We ran rVV10 on AlZn3GaSe6 (R3m) (in the unit cell of ScZn3GaSe6) (remark: without LO-TO splitting) and found that its highest optical phonon frequency at Γ is 315 1/cm.

We ran MACE-MPA-0 (machine-learned potential) on Co2NiAl5 (R-3m) (remark: without LO-TO splitting) and found that its highest optical phonon frequency at Γ is 338 1/cm.

When Mg2Hg4Se5S (Cm) (+1.5% biaxial (100) strain at constant perpendicular cell length) is calculated with SevenNet-l3i5 (machine-learned potential) (remark: without LO-TO splitting), the highest optical phonon frequency at Γ is 294 1/cm.

We ran PBEsol on VCo5 (Cmmm) (remark: doubtful; without LO-TO splitting) and found that its highest optical phonon frequency at Γ is 277 1/cm.

When MgHg3SeTe3 (R3m) (-0.8% biaxial strain in the (0001) plane) is calculated with PBEsol (remark: without LO-TO splitting), the highest optical phonon frequency at Γ is 257 1/cm.

When Be2Hg2ZnS5 (I-4m2) (-2.4% strain applied along the [110] axis) is calculated with PBEsol (remark: without LO-TO splitting), the highest optical phonon frequency at Γ is 571 1/cm.

When CoN (F-43m) is calculated with HISS (remark: without LO-TO splitting), the highest optical phonon frequency at Γ is 702 1/cm.

As measured, unstrained BP (zinc blende, F-43m) has a highest zone-centre phonon of 794 cm⁻¹ (300 K, Raman scattering). We ran LDA on BP (P-6m2) (-2% uniaxial strain along [1-100]) (remark: without LO-TO splitting) and found that its highest optical phonon frequency at Γ is 1022 1/cm.

When VSi2 (Fddd) is calculated with r2SCAN (remark: without LO-TO splitting), the highest optical phonon frequency at Γ is 483 1/cm.

We ran PET-OMat-S (machine-learned potential) on ScTiMn2Cu8Ga4 (I4/mmm) (remark: without LO-TO splitting) and found that its highest optical phonon frequency at Γ is 271 1/cm.

When MgFeGa (I4mm) is calculated with HISS (remark: not the ground state; doubtful: it relaxed to a cell whose proportions differ from the given one's by over 8%; without LO-TO splitting), the highest optical phonon frequency at Γ is 251 1/cm.

We ran HSE06+D3(BJ) on VOCl2Br (C2/m) (in the unit cell of TaOCl2Br) (remark: without LO-TO splitting) and found that its highest optical phonon frequency at Γ is 472 1/cm.

When Al4Se3S2 (C2/m) (on the lattice of In4Se3S2) is calculated with r2SCAN (remark: without LO-TO splitting), the highest optical phonon frequency at Γ is 334 1/cm.

When Ca4SeS5 (Cm) is calculated with PET-OMAD-S (machine-learned potential) (remark: without LO-TO splitting), the highest optical phonon frequency at Γ is 399 1/cm.

We ran r2SCAN on Cu8O8(NO3) (Fmm2) (remark: has imaginary modes; without LO-TO splitting) and found that its highest optical phonon frequency at Γ is 1402 1/cm.

We ran r2SCAN+U on CaVO3 (P-1) (remark: has imaginary modes; without LO-TO splitting) and found that its highest optical phonon frequency at Γ is 774 1/cm.

Measurements on ZnO (P63mc) find a highest zone-centre phonon of 552 cm⁻¹ (the silent B1 mode, at 10 K, by inelastic neutron scattering, on a single crystal). When zinc-blende ZnO (-0.8% strain applied along the [110] axis) is calculated with CHGNet 0.3.0 (machine-learned potential) (remark: without LO-TO splitting), the highest optical phonon frequency at Γ is 348 1/cm.

We ran SevenNet-l3i5+D3(BJ) (machine-learned potential) on wurtzite BeS (P63mc) ((11-20) plane strained biaxially by +1.5%) (remark: without LO-TO splitting) and found that its highest optical phonon frequency at Γ is 581 1/cm.

When NiSi2 (Pnnm) (in the unit cell of PtSi2) is calculated with MACE-MPA-0 (machine-learned potential) (remark: without LO-TO splitting), the highest optical phonon frequency at Γ is 262 1/cm.

We ran r2SCAN on YCu2 (Imma) (remark: without LO-TO splitting) and found that its highest optical phonon frequency at Γ is 204 1/cm.

We ran HSE06 on Zr2AuZn (P4/mmm) (remark: without LO-TO splitting) and found that its highest optical phonon frequency at Γ is 175 1/cm.

Experiment gives BaS2 (C2/c) a highest zone-centre phonon of 474 cm⁻¹ (nanostructure, Raman). We ran PBEsol on BaS2 (Immm) (+1.2% biaxial strain in the (010) plane) (remark: without LO-TO splitting) and found that its highest optical phonon frequency at Γ is 473 1/cm.

When La2W4SiGe3C2 (I4mm) (+1.6% strain applied along the [110] axis) is calculated with PET-MAD-S 1.6 (machine-learned potential) (remark: without LO-TO splitting), the highest optical phonon frequency at Γ is 737 1/cm.

Experimentally, Li2O (Fm-3m) has a highest zone-centre phonon of 520 cm⁻¹ (antifluorite, powder, Raman spectroscopy). We ran BLYP on alpha-Li2O (remark: without LO-TO splitting) and found that its highest optical phonon frequency at Γ is 512 1/cm.